r2SCAN predicts that ScZrIrPt in F-43m, No. 216 has an elastic constant (C11) of 191 GPa, an elastic constant (C12) of 165 GPa and an elastic constant (C44) of 56.7 GPa.
r2SCAN gives SrSc2SiO6 in C2 a magnetic moment of 0.0 μB/atom.
HSE06 gives Nb on Al's site in amorphous MgAl2O4 (remark: this method missed its lab check; a learned potential made the glass) a standard deviation over sites of the vertical level above valence band (charge +2 to +1) of 0.21 eV, a standard deviation over sites of the vertical level above valence band (charge +1 to +2) of 0.15 eV, a standard deviation over sites of the vertical level above valence band (charge 0 to +1) of 0.61 eV and a standard deviation over sites of the vertical level above valence band (charge -1 to 0) of 0.46 eV.
MS-PBEl gives In2CoSn in P63/mmc, No. 194 (remark: doubtful: it includes the strain energy of another functional's geometry) a formation energy of 0.2 eV/atom.
r2SCAN, against HSE06's band edges gives Cu on Mg's site in Ca2MgO3 in P-3m1 a defect's donor level, below the conduction-band bottom of 4.17 eV, a defect's acceptor level, above the valence-band top of 3.02 eV and a defect's deepest level, from the nearer band edge of 2.71 eV.
r2SCAN+U+rVV10 predicts that NbVCl6 in P-31m, No. 162 has an energy above hull of 41 meV/atom and a density of 3.02 g/cm³.
HSE06 gives CsRbTiO3 in C2/c, No. 15 a calculated least direct gap of 5.38 eV and a calculated band gap with spin-orbit coupling of 5.38 eV.
r2SCAN gives Y6GeTe2S3 in C2/m, No. 12 a states at Fermi level with spin-orbit coupling of 0.36 per eV per atom.
r2SCAN+rVV10 gives PCl5 in P4/nmm, No. 129 a magnetic moment of 0.0 μB/atom.
r2SCAN gives GaV4S8 in F-43m a bulk modulus of 82 GPa. When it is measured, the bulk modulus is 116.3 GPa (single crystal, 295 K, single-crystal synchrotron X-ray diffraction in a diamond anvil cell).
r2SCAN+rVV10 with HSE06 band edges gives the point defect Te_i in NaPrTe2 in Fd-3m, No. 227 (remark: 4f levels left out) a transition level above valence band (+2/0) of 0.42 eV and a transition level below conduction band (+2/0) of 1.21 eV.
PBEsol predicts that Mg5In in P-62m, No. 189 has a volume of 22 Å³/atom.
r2SCAN+rVV10 gives LaY3Se4 in P63/mmc, No. 194 a mean Bader charge (La) of 1.30 e, a mean Bader charge (Y) of 1.71 e and a mean Bader charge (Se) of -1.61 e.
HSE06 predicts that Ba2Cu3O6 in P2/m, No. 10 has a sizes of the largest moments within atomic spheres (Cu) of 0.70 μB.
r2SCAN+rVV10 gives the point defect V_S× in KNbS4 in C2/c, No. 15 (site 8f at 0.1 0.26 0.65, S-rich) a formation energy of 0.1 eV.
r2SCAN+rVV10 gives cubic Ca3SnO(110) deposited on cubic CdS(110) a work of separation of 1.29 J/m², a shortest distance across of 2.57 Å and an interface dipole of -2.32 eV.